1. gallium aluminum nitride (GaAl2N3) (space group P-3m1, No. 164), +1.2% shear, axes [0001] and [1-100]: DFT-PBEsol (remark: without LO-TO splitting) top zone-centre optical mode 763 cm^-1
2. TiCu4ZnAl2 intermetallic (space group P4/mmm, No. 123): MACE-MPA-0 (machine-learned potential) (remark: without LO-TO splitting) top zone-centre optical mode 287 cm^-1
3. La1 N2 Se1 Ta1 (space group P4mm, No. 99): DFT-PBEsol (remark: without LO-TO splitting) top zone-centre optical mode 580 cm^-1
4. Ge1 Nb1 O4 (space group I-4, No. 82): MACE-MPA-0 (machine-learned potential) (remark: without LO-TO splitting) top zone-centre optical mode 588 cm^-1
5. Ge2 Si1 Sn3 (space group P3m1, No. 156): MACE-MPA-0 (machine-learned potential) (remark: without LO-TO splitting) top zone-centre optical mode 313 cm^-1
6. CdZnIn4O8 (space group R3m): DFT-PBEsol (remark: without LO-TO splitting) top zone-centre optical mode 612 cm^-1
7. zeolite Li-A(BW) (LiAlSiO4·H2O): DFT-r2SCAN (remark: without LO-TO splitting) top zone-centre optical mode 3679 cm^-1
8. In1 Sb1 Se3 (space group R3c, No. 161): DFT-PBEsol (remark: without LO-TO splitting) top zone-centre optical mode 192 cm^-1
9. rutile ruthenium dioxide, ε_biax = +3% in the (110) plane, all other strains zero: DFT-HSE06 (remark: without LO-TO splitting) top zone-centre optical mode 671 cm^-1 [experimental value: unstrained RuO2 (rutile, P42/mnm): highest zone-centre phonon 716 cm⁻¹ (single crystal, B2g, highest of Raman-active modes only, Raman scattering)]
10. Mo1 Re1 S3 Te1 (space group P3m1, No. 156): r2SCAN+D3(BJ) (remark: without LO-TO splitting) top zone-centre optical mode 461 cm^-1
11. Zn8Ag intermetallic (space group I4/mmm, No. 139): PET-OMAD-S (machine-learned potential) (remark: without LO-TO splitting) top zone-centre optical mode 175 cm^-1
12. Al3 As2 In4 Sb5 (space group R3m, No. 160), ε_[0001] = +1%, uniaxial: DFT-PBEsol (remark: without LO-TO splitting) top zone-centre optical mode 339 cm^-1
13. wolframite-type scandium tantalate (space group P2/c, No. 13), (010) biaxial strain, ε = +0.75%: DFT-r2SCAN (remark: without LO-TO splitting) top zone-centre optical mode 823 cm^-1
14. Ca2Pt5AuAl4 (space group Cmmm): DFT-r2SCAN (remark: without LO-TO splitting) top zone-centre optical mode 424 cm^-1
15. silver manganese aluminum telluride (Ag2MnAlTe4) (space group I-4, No. 82): r2SCAN+rVV10 (remark: without LO-TO splitting) top zone-centre optical mode 302 cm^-1
16. W2Nb intermetallic (space group Cmcm, No. 63), (100) biaxial strain, ε = -2.4%: PET-OMAD-S (machine-learned potential) (remark: without LO-TO splitting) top zone-centre optical mode 265 cm^-1
17. RbKCdTe (space group F-43m): PET-MAD-S 1.6 (machine-learned potential) (remark: without LO-TO splitting) top zone-centre optical mode 100 cm^-1
18. Cu2In intermetallic (space group Cmcm, No. 63): DFT-PBEsol (remark: without LO-TO splitting) top zone-centre optical mode 221 cm^-1
19. Ti3Mo3Ge2Si (space group P-62m), +1% uniaxial strain along [0001]: DFT-PBEsol (remark: without LO-TO splitting) top zone-centre optical mode 455 cm^-1
20. Mg2Ga2S5 (space group P-3m1): r2SCAN+rVV10 (remark: without LO-TO splitting) top zone-centre optical mode 473 cm^-1
21. Ba2 Pb1 S1 Se3 Sn1 (space group Pm, No. 6): optB88-vdW (remark: without LO-TO splitting) top zone-centre optical mode 184 cm^-1
22. sinoite (disilicon dinitride oxide), ε_[001] = -0.5%, uniaxial: DFT-r2SCAN (remark: without LO-TO splitting) top zone-centre optical mode 1086 cm^-1
23. ZnAl2O4 spinel (space group Fd-3m): SCAN (remark: without LO-TO splitting) top zone-centre optical mode 789 cm^-1 [experimental value: highest zone-centre phonon 758 cm⁻¹ (single crystal, Raman)]
24. Al3 In1 P3 Sb1 (space group P3m1, No. 156): MACE-MPA-0 (machine-learned potential) (remark: without LO-TO splitting) top zone-centre optical mode 431 cm^-1
25. Al4ZrGeSe10 (space group Amm2): SevenNet-0 (machine-learned potential) (remark: without LO-TO splitting) top zone-centre optical mode 338 cm^-1
26. MgV2O6 (magnesium metavanadate) (space group C2/m, No. 12), (001) biaxial strain, ε = -0.8%: DFT-PBEsol (remark: doubtful: this method may have relaxed the cell to another structure than the given one; without LO-TO splitting) top zone-centre optical mode 1003 cm^-1 [experimental value: unstrained MgV2O6 (C2/m): highest zone-centre phonon 925 cm⁻¹ (powder, Raman)]
27. zinc lead sulfide (ZnPb4S5) (space group R-3m, No. 166): MACE-MPA-0 (machine-learned potential) (remark: without LO-TO splitting) top zone-centre optical mode 257 cm^-1
28. Ru3ZnSi2 (space group P4/mmm): DFT-PBEsol (remark: without LO-TO splitting) top zone-centre optical mode 389 cm^-1
29. AlH3 (aluminum hydride) (space group Fd-3m, No. 227): DFT-r2SCAN (remark: without LO-TO splitting) top zone-centre optical mode 1996 cm^-1
30. mercury beryllium telluride (HgBeTe2) (space group I-42d, No. 122): HSEsol (remark: without LO-TO splitting) top zone-centre optical mode 473 cm^-1
31. gold zinc tin sulfide (Au2ZnSnS4) (space group I-42m, No. 121): DFT-PBEsol (remark: without LO-TO splitting) top zone-centre optical mode 313 cm^-1
32. rubidium scandium mercury bromide (RbScHgBr6) (space group P312, No. 149): DFT-PBEsol (remark: without LO-TO splitting) top zone-centre optical mode 244 cm^-1